Calculations on Co3Ni3Ru2 (Pmmm) with PBEsol yield an atomic volume of 11.0 Å^3/atom.
Experimentally, Ba2GdNbO6 (I4/m) has a volume of 15.33 Å³/atom (diffraction). Calculations on Ba2GdNbO6 (I4/m) with PBE+D3 yield an atomic volume of 15.3 Å^3/atom.
Calculations on La2AgGa2 (P4/mbm) with r2SCAN yield an atomic volume of 25.1 Å^3/atom.
Experimentally, BF2 (P21/c) at ambient pressure has a volume of 14.07 Å³/atom (diffraction). Calculations on BF2 (P21/c) (at 2 gigapascals) with rVV10 yield an atomic volume of 11.7 Å^3/atom.
Experiment gives Na3SbSe4 (I-43m) a volume of 26.38 Å³/atom (diffraction). Calculations on sodium tetraselenoantimonate (I-42m) with PET-OMAD-S (machine-learned potential) yield an atomic volume of 32.7 Å^3/atom.
Calculations on CuGePS (R3m) with SevenNet-l3i5 (machine-learned potential) yield an atomic volume of 19.1 Å^3/atom.
With r2SCAN, we obtain for TlWSbO6 (Ima2) an atomic volume of 15.2 Å^3/atom.
Calculations on C2H6CsF2Ga (C2/c) with r²SCAN+rVV10 yield an atomic volume of 13.0 Å^3/atom.
In the lab, CsLu7Se11 (Cmce) shows a volume of 28.19 Å³/atom (293 K, diffraction). With r²SCAN+D4, we obtain for CsLu7Se11 (Cmce) an atomic volume of 28.2 Å^3/atom.
Experimentally, BaTe (Fm-3m) has a volume of 42.62 Å³/atom (diffraction). Calculations on B1 barium monotelluride with LDA yield an atomic volume of 40.6 Å^3/atom.
Calculations on Zr2RhZn3 (R-3m) with r2SCAN yield an atomic volume of 16.4 Å^3/atom.
Calculations on a random alloy of Nb1.5Fe0.5O5 (C2/c) with r2SCAN yield an atomic volume of 11.3 Å^3/atom.
Calculations on Pb4Se2STe (Cm) (uniaxially strained by +2% along [001]) with PET-MAD-S 1.6 (machine-learned potential) yield an atomic volume of 30.4 Å^3/atom.
When C4H8N10O8 (P-1) is measured, the volume is 9.79 Å³/atom (296 K, diffraction). Calculations on C4H8N10O8 (P-1) with r²SCAN+D3(BJ) yield an atomic volume of 9.5 Å^3/atom.
In experiments on Na3FeS3 (P21/c), the volume is 22.30 Å³/atom (diffraction). With r2SCAN, we obtain for Na3FeS3 (P21/c) an atomic volume of 21.8 Å^3/atom.
Calculations on SrCa2Sb2 (P-3m1) with r²SCAN+rVV10 yield an atomic volume of 35.9 Å^3/atom.